Calculated properties

Task: estimate the DFT (r2SCAN) result for ZrRhIrGa intermetallic in I-4m2.
Answer: colour CIELAB (L*) 75, colour CIELAB (a*) -1, colour CIELAB (b*) -1 and colour CIELAB (C*) 1

Task: estimate the r²SCAN+rVV10 with HSE06 band edges result for P4_2/m PdS(101) covered by Fm-3m K2O(110).
Answer: valence offset (film less substrate) -0.04 eV and conduction offset (film less substrate) 2.30 eV

Task: estimate the r²SCAN+rVV10 with HSE06 band edges result for Cd-site Pr in Ag2CdGeTe3Se in Cm (growth conditions giving the lowest defect formation energy).
Answer: formation energy with Fermi level at valence band top (charge +1) 1.32 eV, formation energy with Fermi level at valence band top (charge 0) 1.95 eV and formation energy with Fermi level at valence band top (charge -1) 2.85 eV

Q: What does DFT (r2SCAN) give for MgPtAl intermetallic in Pnma?
A: The states at Fermi level with spin-orbit coupling is 0.33 per eV per atom and the cohesive energy with spin-orbit coupling is 4.38 eV/atom.

Q: What does r²SCAN+rVV10 with HSE06 band edges give for Te-site F in CuMgInTe3 (copper magnesium indium telluride) in Cm (at (0.84, 0, 0.6), Wyckoff 2a)?
A: The transition level above valence band (+1/0) is 0.57 eV, the transition level below conduction band (+1/0) is 0.85 eV, the transition level above valence band (0/-1) is 0.72 eV and the transition level below conduction band (0/-1) is 0.70 eV.

Task: estimate the RPBE result for Rh2VSn intermetallic in I4/mmm.
Answer: formation energy -0.40 eV/atom

Task: estimate the G0W0@r²SCAN (with r²SCAN's spin-orbit coupling added) result for Zn5SeS4 in I-4.
Answer: computed least direct gap by G0W0 with spin-orbit coupling 3.39 eV and computed excess of the least direct gap over the band gap by G0W0 with spin-orbit coupling 0.00 eV

Task: estimate the DFT (r2SCAN) result for RbC2O2 in C2/m.
Answer: hole Frohlich coupling 11.4 and mean longitudinal polar phonon 31 meV

Q: What does r²SCAN with HSE06 band edges give for Al on Zn's site in Zn4SeS3 in P-43m (in the growth that favours it most)?
A: The formation energy with Fermi level at valence band top (charge +1) is -1.80 eV, the formation energy with Fermi level at valence band top (charge 0) is 1.20 eV and the formation energy with Fermi level at valence band top (charge -1) is 4.52 eV.

Task: estimate the DFT (r2SCAN) result for SrLa3In4 intermetallic in P4/mmm.
Answer: states at the Fermi level 0.63 per eV per atom

Task: estimate the DFT (r2SCAN) result for MnFeN2 (manganese iron nitride) in I-42d.
Answer: shear modulus 56.4 GPa, Young's modulus 152 GPa, Poisson ratio 0.35, density 5.35 g/cm³, hydrostatic bulk modulus 165 GPa and universal anisotropy index 0.50

Q: What does r²SCAN+rVV10 give for GaRhO3 in Cmc21?
A: The computed least direct gap is 1.71 eV.

Task: estimate the DFT (r2SCAN) result for Sc2Ru12Si7 (scandium ruthenium silicide) in P-6.
Answer: nearest neighbours (Ru–Si) 2.29 Å and nearest neighbours (Sc–Si) 2.96 Å

Q: What does r²SCAN+rVV10 give for Ca3Ni intermetallic in Cmcm?
A: The states at the Fermi level per eV per atom of its element (Ca 3d) is 0.36 and the states at the Fermi level per eV per atom of its element (Ni 3d) is 0.22.

Q: What does r²SCAN+rVV10 give for the (001) surface of YAgBi2 in P4/nmm (ending in half a plane of Bi over Y)?
A: The work function is 4.45 eV.

Task: estimate the r²SCAN+rVV10 and r²SCAN result for Ca(SCN)2·4H2O in P3_221.
Answer: largest shear thickness coupling k2 0.1 %, largest clamped film e31f 0.03 C/m² and largest harvesting figure 0.03 GPa

Q: What does DFT (r2SCAN) give for ScSnTaO6 (scandium tin tantalum oxide) in P4_2nm?
A: The electron mass (in the ab plane) is 1.8 m_e and the electron mass (along c) is 0.55 m_e.

Q: What does DFT-LDA give for Li2ThS3 (lithium thorium sulfide) in C2/m?
A: The reflectance at 58.4 nm by TDDFT is 3.8 %, the reflectance at 30.4 nm by TDDFT is 0.40 %, the depth of absorption at 58.4 nm by TDDFT is 18.8 nm and the depth of absorption at 30.4 nm by TDDFT is 56.1 nm.

Task: estimate the r²SCAN+U result for ZnCoP2O7 in C2.
Answer: mean Bader charge (Zn) 1.47 e, mean Bader charge (Co) 1.50 e, mean Bader charge (P) 3.90 e and mean Bader charge (O) -1.54 e

Q: What does r²SCAN+U give for hematophanite-type Pb4Fe3O8Br?
A: The largest spin moment within a sphere is 3.88 μB.
Experiment gives Pb4Fe3O8Br (P4/mmm) an ordered moment of 4.01 μB (for Fe, 10 K, neutron powder diffraction).

Q: What does DFT (r2SCAN) give for U2SbTe in P4/mmm?
A: The volume is 32.2 Å³/atom.

Task: estimate the DFT (r2SCAN) result for YMg5Au2 intermetallic in Immm.
Answer: nearest neighbours (Mg–Au) 2.74 Å and nearest neighbours (Y–Au) 3.07 Å

Task: estimate the DFT (r2SCAN) result for MgHg(SeO4)2 in C2/m.
Answer: field gradient Vzz (Mg) -0.98 ×10²¹ V/m², field gradient's asymmetry (Mg) 0.35, quadrupole coupling size (Mg) 4.72 MHz, highest NQR line (Mg) 1.38 MHz, field gradient Vzz (Se) 2.16 ×10²¹ V/m² and field gradient's asymmetry (Se) 0.52

Task: estimate the hybrid DFT (HSE06) result for the complex formed by Ga-site Zn and a vacant Ga site in ZB GaAs (remark: the host may rearrange around Zn_Ga–v_Ga(-1); Zn_Ga–v_Ga can rearrange into a lower defect).
Answer: transition level above valence band (-1/-2) 0.49 eV and transition level below conduction band (-1/-2) 0.86 eV